- CaMnP2O7 [P-1], at 600 K: r2SCAN+U cubic forces at classical thermal displacements percent of harmonic 19, four phonon percent of heat carrying phonons scattering 22, tunnelling percent of conductivity 46
- trigonal ordered Mg0.5Zn0.5O [P3m1], p-type carriers: r2SCAN with spin–orbit coupling Seebeck coefficient at 900 K (doping 1e+18 per cm³) 886 μV/K, Seebeck coefficient at 900 K (doping 1e+19 per cm³) 688 μV/K, Seebeck coefficient at 900 K (doping 1e+20 per cm³) 490 μV/K, Seebeck coefficient at 900 K (doping 1e+21 per cm³) 295 μV/K
- Ba2MgGe2O7 [P-421m], at 600 K: DFT-r2SCAN lattice thermal conductivity (a) 1.7 W/(m K), lattice thermal conductivity (b) 1.7 W/(m K), lattice thermal conductivity (c) 1.2 W/(m K)
- tetragonal Ag2 Mg1 Si1 Te4 [I-42m]: DFT-r2SCAN formation energy -0.33 eV/atom
- monoclinic As2 Au1 Cu1 K4 [C2/m]: DFT-r2SCAN lattice constant a 7.638 Å, lattice constant b 9.982 Å, lattice constant c 5.963 Å
- trigonal As1 Fr1 K2 [P-3m1]: AFQMC on the volume (with the RPA's size correction) volume by AFQMC 40.79 Å³ per atom, correction by AFQMC to the volume -3.5 %
- monoclinic ordered SiTe0.5Se1.5 [Cm]: r2SCAN and r2SCAN+rVV10 (remark: signs depend on the cell's orientation) ions' part of the Pockels coefficient (r11) -0.05 pm/V, ions' part of the Pockels coefficient (r33) 0.34 pm/V, ions' part of the Pockels coefficient (r51) 0.30 pm/V, ions' part of the Pockels coefficient (r23) 0.00 pm/V, ions' part of the Pockels coefficient (r53) 0.16 pm/V, ions' part of the Pockels coefficient (r31) 0.23 pm/V
- chlorine interstitial defect at the interface formed by Si0.5Ge0.5 on the (001) face of silicon, sheet concentration of 1.69×10¹⁴ atoms/cm²: DFT-HSE06 (remark: the alloy is an ordered stand-in) segregation energy (from the interior of Si) -0.09 eV, segregation energy (from the interior of Si0.5Ge0.5) -0.02 eV, partition energy (inside Si0.5Ge0.5 less inside Si) -0.07 eV
- orthorhombic Ga1 Nb2 Zr1 [Cmcm]: DFT-r2SCAN states at the Fermi level 0.86 per eV per atom
- P4/mmm BaNb7O9(001) on P63/mmc AuSn(10-11): r2SCAN+rVV10 work of separation 1.10 J/m², shortest distance across 2.20 Å, contact potential -3.43 eV
- trigonal Co3 Fe2 Ge1 [P-3m1], (11-20) surface plane: DFT-r2SCAN surface energy 2.24 J/m2
- hexagonal perovskite Ba3MgSb2O9: DFT-r2SCAN energy above hull 0.0 meV/atom, cohesive energy 5.10 eV/atom, density 6.36 g/cm³, formation energy with spin-orbit coupling -2.528 eV/atom
- monoclinic Ca3 Co2 O5 [P2/m]: r2SCAN+U volume 13.0 Å³/atom
- orthorhombic Au1 Ga1 Ti1 Zn1 [Pmmm]: PBEsol+DMFT largest lasting moment of a d shell in the paramagnet 0.236 μB, largest instantaneous moment of a d shell 1.700 μB, mass enhancement of the quasiparticles 1.200
- tetragonal Ge1 La1 O6 Ta1 [P42nm]: DFT-r2SCAN electron effective mass 1.40 m_e
- hexagonal Hf2 N2 Se1 [P63/mmc]: r2SCAN with spin–orbit coupling (remark: The undoped crystal's own electrons and holes change the coefficient by 10 μV/K or more up to 10¹⁸ per cm³ at 900 K, and the second set's often at heavier doping and lower temperature too. Those values hang on the gap, and on giving electrons and holes the same relaxation time. r2SCAN usually makes a gap too narrow) undoped conductivity over relaxation time (a, 600 K) 0.00071 ×10¹⁸ per Ω m s, undoped conductivity over relaxation time (a, 900 K) 0.028 ×10¹⁸ per Ω m s, undoped conductivity over relaxation time (c, 600 K) 0.00047 ×10¹⁸ per Ω m s, undoped conductivity over relaxation time (c, 900 K) 0.014 ×10¹⁸ per Ω m s
- pyrite-type PtP2 [Pa-3]: DFT-HSE06 calculated band gap 1.69 eV
- ScHf3Zn8 [P3m1]: DFT-r2SCAN plasma frequency 2.95 eV, rms Fermi velocity 2.94 ×10⁵ m/s, resistivity times mean free path 19.0 ×10⁻¹⁶ Ω m², lowest plasma frequency 2.71 eV, highest plasma frequency 3.06 eV, resistivity times mean free path along best axis 18.6 ×10⁻¹⁶ Ω m²
- hexagonal Ga3 Ge2 Ir1 Sc3 [P-62m]: DFT-r2SCAN plasma frequency 2.86 eV, rms Fermi velocity 4.71 ×10⁵ m/s, resistivity times mean free path 29.3 ×10⁻¹⁶ Ω m², lowest plasma frequency 2.75 eV, highest plasma frequency 3.06 eV, resistivity times mean free path along best axis 21.7 ×10⁻¹⁶ Ω m²
- Ba2CaV2O8 [R-3m]: DFT-HSE06 calculated least direct gap 5.55 eV, calculated band gap with spin-orbit coupling 5.38 eV
- rock salt YTe, (1 1 0) surface plane, outermost layer half a plane of YTe, subsurface YTe: r2SCAN+rVV10 tensile surface stress averaged over directions 1.1 N/m
- monoclinic C14H8N4S2 [P21/c]: r2SCAN+rVV10 electron effective mass 2.20 m_e
- K3NS2O6·H2O [P-1]: DFT-r2SCAN shear modulus 13.1 GPa, Young's modulus 34.0 GPa, Poisson ratio 0.29, density 2.46 g/cm³, hydrostatic bulk modulus 26.2 GPa, universal anisotropy index 1.1
- monoclinic Ag2 Ba1 Ge1 S2 Se2 [C2]: r2SCAN and r2SCAN+rVV10 (remark: signs depend on the cell's orientation) Pockels coefficient (r32) 3.95 pm/V, Pockels coefficient (r12) -3.66 pm/V, Pockels coefficient (r43) 3.65 pm/V, Pockels coefficient (r61) -2.95 pm/V, Pockels coefficient (r41) -0.82 pm/V, Pockels coefficient (r63) 0.66 pm/V
- SnVO4 [Cmmm], double counting: following, kelvin: 600: PBEsol+DMFT at 600 K magnetic ions' share of the states at the poorer edge of the gap by DMFT, taken as 0 if there is no gap or a wide band sets it 85 %
- rock salt ErAs, conduction-band electrons: r2SCAN with spin–orbit coupling (remark: The undoped crystal's own electrons and holes change the coefficient by 10 μV/K or more up to 10²⁰ per cm³ at 300 K, up to 10²¹ at 600 K and up to 10²¹ at 900 K, and the second set's often at heavier doping and lower temperature too. Those values hang on the overlap, and on giving electrons and holes the same relaxation time. r2SCAN can close a real gap. In the DFT code and without spin-orbit coupling, HSE06 gives these bands no gap) highest power factor over relaxation time (300 K) 1.8 ×10¹⁰ W/(m K² s), highest power factor over relaxation time (600 K) 7.1 ×10¹⁰ W/(m K² s), highest power factor over relaxation time (900 K) 15 ×10¹⁰ W/(m K² s)
- NaBeGaCl4 [P21/m]: DFT-r2SCAN energy above hull 73 meV/atom, cohesive energy 3.36 eV/atom, density 2.43 g/cm³
- hexagonal GdInO3: DFT-HSE06 highest vibration at Γ, without the longitudinal shift, in HSE06 642 cm⁻¹, scattering efficiency of the strongest Raman line above 50 cm⁻¹ in HSE06 89.8 10⁻⁹ per cm and steradian, scattering efficiency of all the Raman lines above 50 cm⁻¹, longitudinal ones aside, in HSE06 296.9 10⁻⁹ per cm and steradian, share of the strongest Raman line in the spectrum's area, in HSE06 30 %, frequency of the strongest Raman line in HSE06 606 cm⁻¹ [experiment: highest zone-centre phonon 607 cm⁻¹ (powder, Raman scattering)]
- SrTiO3 (100)/CuSbS2 (001) stack: r2SCAN+rVV10 work of separation 0.625 J/m², shortest distance across 1.93 Å, interface dipole -1.45 eV
- orthorhombic Ba1 In1 Na1 S3 [Cmcm]: r2SCAN+rVV10 shifted to the HSE06 gap refractive index at 589 nm (along a) 2.35, refractive index at 589 nm (along b) 2.36, refractive index at 589 nm (along c) 2.32
- hexagonal Al9 La1 Ni1 [P63/mmc]: DFT-r2SCAN reflectance (450 nm) 68 %, reflectance (550 nm) 72 %, reflectance (633 nm) 73 %, reflectance (650 nm) 73 %
- trigonal Al1 Be4 C2 N1 [P3m1]: DFT-r2SCAN volume 7.7 Å³/atom